| compound | symmetry | system | method | remark | result | measured |
|---|---|---|---|---|---|---|
| In (101)/SrIn₂P₂ (0001) | - | - | r2SCAN+rVV10 | this method failed a lab check: work of separation | work of interfacial separation 1.28 J/m2 | - |
| monoclinic Y₂C₃N₆ | C2/m | - | PET-OMAD-S (machine-learned potential) | - | heat of formation -0.88 eV per atom | - |
| TiO₂ (112) (I4₁/amd)/SrTiO₃ (100) heterojunction | - | - | r2SCAN+rVV10 with dielectric-dependent hybrid r2SCAN band edges | this method missed its lab check | valence band offset (TiO₂ relative to SrTiO₃) -0.28 eV; conduction band offset (TiO₂ relative to SrTiO₃) -0.13 eV | the interface of SrTiO3 with TiO2 (anatase): valence band offset = 0.2 eV (TiO2's edge is the higher) |
| (010)-oriented orthorhombic beryllium mercury sulfide BeHgS₂ surface | Pmn2₁ | d_slab = 15.3 Å | HISS | - | surface electron affinity 3.72 eV | - |
| FrICl6 | R-3m | - | r2SCAN+rVV10 | - | K/G 2.40; longitudinal speed of sound 2.41 km/s; transverse sound velocity 1.25 km/s; average sound velocity 1.40 km/s; Debye temperature TD 131 K; theoretical minimum κL 0.27 W/(m K) | - |
| orthorhombic NiCu₆Zn₅ intermetallic | Immm | - | r2SCAN meta-GGA | - | real part of the dielectric function at 633 nm -18; ε″(633 nm) 10 | - |
| Li4SrP2 | R-3m | holes | HSE06+SOC | - | maximum PF/τ at 300 K 8.6 ×10¹⁰ W/(m K² s); maximum PF/τ at 600 K 22 ×10¹⁰ W/(m K² s); maximum PF/τ at 900 K 38 ×10¹⁰ W/(m K² s) | - |
| tetragonal niobium osmium boride Nb₂OsB₂ | P4/mnc | neutral B vacancy (V_{B}), B-rich | r2SCAN meta-GGA | - | ΔEf without atomic relaxation 2.52 eV; change in net magnetisation 0.0 μ_B | - |
| double perovskite Cs₂AgInBr₆ | Fm3̄m | - | r2SCAN+rVV10 | - | In 5p orbital occupancy per atom 1.5; Br 4p orbital occupancy per atom 5.5; bromine 4p band centre (filled states only, valence band top at zero) -1.87 eV | - |
| tetragonal Ag₅Cu₂ intermetallic | I4/mmm | - | r2SCAN meta-GGA | - | a-axis lattice constant 2.880 Å; c 26.38 Å | - |
| orthorhombic palladium platinum nickel boride PdPtNi₄B₂ | Amm2 | - | r2SCAN meta-GGA | - | heat of formation -0.22 eV per atom | - |
| trigonal RbHo(SeO₄)₂ | P3̄ | - | r2SCAN meta-GGA | - | ab-plane effective electron mass 0.59 m0; me*[001] 0.68 m0 | - |
| hexagonal La₂Rh₇ intermetallic | P6₃/mmc | - | r2SCAN meta-GGA | - | volume 17.8 Å³ per atom | volume = 17.63 Å³/atom (diffraction) |
| tetragonal HfPtCu intermetallic | I4mm | - | r2SCAN meta-GGA | - | Hf–Cu nearest-neighbor distance 2.73 Å; Pt–Cu nearest-neighbor distance 2.76 Å | - |
| VW | Pm-3m | neutral W vacancy, 32-atom cell, W-rich | r2SCAN+D3(BJ) | - | formation energy 4.07 eV | - |
| tetragonal lanthanum yttrium gallium carbide LaY₂GaC | P4/mmm | - | r2SCAN meta-GGA | - | real part of the dielectric function at 633 nm 4.3; ε″(633 nm) 19 | - |
| triclinic NaC₁₀NF₁₄ | P1̄ | - | r2SCAN+rVV10 | - | electron m* at 8° relative to the a axis 0.79 m0; electron effective mass at 20° from the c axis 1.4 m0; conduction-band effective mass 6° off the ac-plane normal 1.8 m0 | - |
| trigonal sodium silver osmium chloride NaAgOsCl₆ | P3̄1c | - | r2SCAN meta-GGA | - | average Na Bader charge 0.88 e; average Ag Bader charge 0.69 e; average Os Bader charge 1.50 e; average Cl Bader charge -0.51 e | - |
| hexagonal sodium tungsten nitride NaW₂N₃ | P6₃/mmc | - | r2SCAN meta-GGA | - | net magnetic moment μ 0.00 μB per atom | - |
| Co2Al | P4/mmm | - | r2SCAN meta-GGA | - | G-modulus 111 GPa; elastic modulus (E) 277 GPa | - |
| α′-Ag3In | Pm-3m | at 300 K | r2SCAN meta-GGA | - | frequency at which the normalised accumulated lattice thermal conductivity reaches 50% 57 1/cm; frequency at which the normalised accumulated lattice thermal conductivity reaches 90% 106 1/cm | - |
| monoclinic CrP₂O₆ | C2/c | - | r2SCAN+U | - | Vzz at the Cr nucleus 10.5 ×10²¹ V/m²; asymmetry parameter of the electric field gradient at Cr 0.04; Cr quadrupolar coupling magnitude 38.1 MHz; highest nuclear quadrupole resonance frequency of chromium 19.1 MHz; Vzz at the P nucleus -7.45 ×10²¹ V/m²; asymmetry parameter of the electric field gradient at P 0.34 | - |
| tetragonal KBa₃Ti₂Ta₂O₁₂ | P4̄m2 | - | r2SCAN meta-GGA | - | G-modulus 114 GPa; elastic modulus (E) 284 GPa | - |
| Si | - | Al–In complex (Al_{Si}–In_{Si}) | HSE06 hybrid DFT | - | total magnetization for charge state q = 0 0 μ_B; total magnetization for charge state q = -1 1 μ_B; total magnetization for charge state q = -2 0 μ_B | - |